Calculated properties

Formula, Symmetry, Functional, Result, observed
La2Ni4GaSi3, P-4m2, r2SCAN, ΔE_hull 14 meV per atom; cohesive energy per atom 5.06 eV/atom; DOS at the Fermi level 0.68 per eV per atom; bare Sommerfeld coefficient 16.0 mJ/(mol K²); volumetric mass density 6.76 g/cm³, -
Ti6NbAl3, "P21/m, monoclinic", r2SCAN, ΔE_hull 59 meV per atom; cohesive energy per atom 4.81 eV/atom; DOS at the Fermi level 0.78 per eV per atom; bare Sommerfeld coefficient 18.3 mJ/(mol K²); volumetric mass density 4.58 g/cm³, -
LaCoRuGa2, "I-4m2, tetragonal", r2SCAN, ΔE_hull 112 meV per atom; cohesive energy per atom 4.53 eV/atom; DOS at the Fermi level 0.32 per eV per atom; bare Sommerfeld coefficient 3.70 mJ/(mol K²); volumetric mass density 8.01 g/cm³, -
CrHfN, "P4/nmm, tetragonal", r2SCAN, ΔE_hull 68 meV per atom; cohesive energy per atom 6.09 eV/atom; DOS at the Fermi level 0.45 per eV per atom; bare Sommerfeld coefficient 3.15 mJ/(mol K²); volumetric mass density 11.1 g/cm³; spin-orbit-corrected formation energy per atom -1.209 eV/atom, -
Ca2ZnAl, Amm2, r2SCAN, ΔE_hull 43 meV per atom; cohesive energy per atom 2.55 eV/atom; DOS at the Fermi level 0.58 per eV per atom; bare Sommerfeld coefficient 5.44 mJ/(mol K²); volumetric mass density 2.68 g/cm³, -
CaIrInGa, "Cmc21, orthorhombic", r2SCAN, ΔE_hull 51 meV per atom; cohesive energy per atom 4.20 eV/atom; DOS at the Fermi level 0.50 per eV per atom; bare Sommerfeld coefficient 4.68 mJ/(mol K²); volumetric mass density 8.37 g/cm³; spin-orbit-corrected formation energy per atom -0.577 eV/atom, -
Zn2In2Ga15, R-3m, r2SCAN, ΔE_hull 139 meV per atom; cohesive energy per atom 2.51 eV/atom; DOS at the Fermi level 0.40 per eV per atom; bare Sommerfeld coefficient 17.9 mJ/(mol K²); volumetric mass density 6.26 g/cm³, -
Dy5Ru19P12, "P-62m, hexagonal", r2SCAN, ΔE_hull 0.0 meV per atom; DOS at the Fermi level 0.42 per eV per atom; bare Sommerfeld coefficient 35.6 mJ/(mol K²); volumetric mass density 9.72 g/cm³, -
ordered Sr0.25Ca0.75Cu, "P3m1, trigonal", r²SCAN+rVV10, ΔE_hull 13 meV per atom; cohesive energy per atom 3.20 eV/atom; DOS at the Fermi level 0.46 per eV per atom; bare Sommerfeld coefficient 2.16 mJ/(mol K²); volumetric mass density 3.52 g/cm³, -
Ti2Ni2Al, "P4/mbm, tetragonal", r2SCAN, ΔE_hull 0.0 meV per atom; cohesive energy per atom 4.98 eV/atom; DOS at the Fermi level 0.54 per eV per atom; bare Sommerfeld coefficient 6.35 mJ/(mol K²); volumetric mass density 5.79 g/cm³, -
RbAmO2, P63/mmc, r2SCAN, ΔE_hull 0.0 meV per atom; cohesive energy per atom 4.72 eV/atom; DOS at the Fermi level 0.14 per eV per atom; bare Sommerfeld coefficient 1.32 mJ/(mol K²); volumetric mass density 8.13 g/cm³; spin-orbit-corrected formation energy per atom -2.590 eV/atom, -
SrCaCu, C2/m, r2SCAN, ΔE_hull 56 meV per atom; cohesive energy per atom 2.61 eV/atom; DOS at the Fermi level 0.73 per eV per atom; bare Sommerfeld coefficient 5.16 mJ/(mol K²); volumetric mass density 3.16 g/cm³, -
Y4Co3C5, "C2/m, monoclinic", r2SCAN, ΔE_hull 57 meV per atom; cohesive energy per atom 6.06 eV/atom; DOS at the Fermi level 0.33 per eV per atom; bare Sommerfeld coefficient 9.4 mJ/(mol K²); volumetric mass density 5.57 g/cm³, -
Ba4SnTeI2, P2/m, r²SCAN+rVV10, ΔE_hull 13 meV per atom; cohesive energy per atom 3.83 eV/atom; DOS at the Fermi level 0.13 per eV per atom; bare Sommerfeld coefficient 2.40 mJ/(mol K²); volumetric mass density 4.82 g/cm³; spin-orbit-corrected formation energy per atom -1.600 eV/atom, -
ZnGe12Si16P3, "P1, triclinic", r2SCAN, ΔE_hull 80 meV per atom; cohesive energy per atom 4.13 eV/atom; DOS at the Fermi level 0.15 per eV per atom; bare Sommerfeld coefficient 11.2 mJ/(mol K²); volumetric mass density 3.68 g/cm³, -
Y3RuIn5, "P-62m, hexagonal", r2SCAN, ΔE_hull 0.0 meV per atom; cohesive energy per atom 3.98 eV/atom; DOS at the Fermi level 0.50 per eV per atom; bare Sommerfeld coefficient 10.62 mJ/(mol K²); volumetric mass density 7.22 g/cm³, -
Pd8Sn, "I4/mmm, tetragonal", r2SCAN, ΔE_hull 1 meV per atom; cohesive energy per atom 4.25 eV/atom; DOS at the Fermi level 0.98 per eV per atom; bare Sommerfeld coefficient 20.79 mJ/(mol K²); volumetric mass density 11.65 g/cm³; spin-orbit-corrected formation energy per atom -0.239 eV/atom, -
Y6SnSi2, Immm, r2SCAN, ΔE_hull 46 meV per atom; cohesive energy per atom 4.82 eV/atom; DOS at the Fermi level 0.49 per eV per atom; bare Sommerfeld coefficient 10.44 mJ/(mol K²); volumetric mass density 4.94 g/cm³; spin-orbit-corrected formation energy per atom -0.676 eV/atom, -
Ba2Au6GaSi2, "R-3m, rhombohedral", r2SCAN, ΔE_hull 83 meV per atom; cohesive energy per atom 3.84 eV/atom; DOS at the Fermi level 0.35 per eV per atom; bare Sommerfeld coefficient 9.1 mJ/(mol K²); volumetric mass density 9.53 g/cm³; spin-orbit-corrected formation energy per atom -0.501 eV/atom, -
6R-TaSe2, R3m, r²SCAN+rVV10, ΔE_hull 9 meV per atom; cohesive energy per atom 5.51 eV/atom; DOS at the Fermi level 0.50 per eV per atom; bare Sommerfeld coefficient 3.57 mJ/(mol K²); volumetric mass density 8.49 g/cm³, "TaSe2 (P63/mmc): Sommerfeld coefficient = 4.5 mJ/(mol K²) (with the Fermi surface partly gapped by charge-density waves, from the heat capacity); TaSe2 (α): density = 8.6 g/cm³"
cubic Laves phase EuIr2, -, r2SCAN, ΔE_hull 0.0 meV per atom; cohesive energy per atom 6.06 eV/atom; DOS at the Fermi level 1.42 per eV per atom; bare Sommerfeld coefficient 10.05 mJ/(mol K²); volumetric mass density 16.13 g/cm³; spin-orbit-corrected formation energy per atom -0.607 eV/atom, -
TaNb6Bi, "Pm-3, cubic", r2SCAN, ΔE_hull 0.0 meV per atom; cohesive energy per atom 6.15 eV/atom; DOS at the Fermi level 0.48 per eV per atom; bare Sommerfeld coefficient 9.04 mJ/(mol K²); volumetric mass density 10.44 g/cm³; spin-orbit-corrected formation energy per atom -0.033 eV/atom, -
Ta14NbAl, "Cmmm, orthorhombic", r2SCAN, ΔE_hull 39 meV per atom; cohesive energy per atom 7.62 eV/atom; DOS at the Fermi level 1.10 per eV per atom; bare Sommerfeld coefficient 41.4 mJ/(mol K²); volumetric mass density 15.4 g/cm³; spin-orbit-corrected formation energy per atom -0.034 eV/atom, -
BaFe3Sn6, Cmcm, r2SCAN, ΔE_hull 145 meV per atom; cohesive energy per atom 3.62 eV/atom; DOS at the Fermi level 0.43 per eV per atom; bare Sommerfeld coefficient 10.0 mJ/(mol K²); volumetric mass density 7.20 g/cm³; spin-orbit-corrected formation energy per atom -0.063 eV/atom, -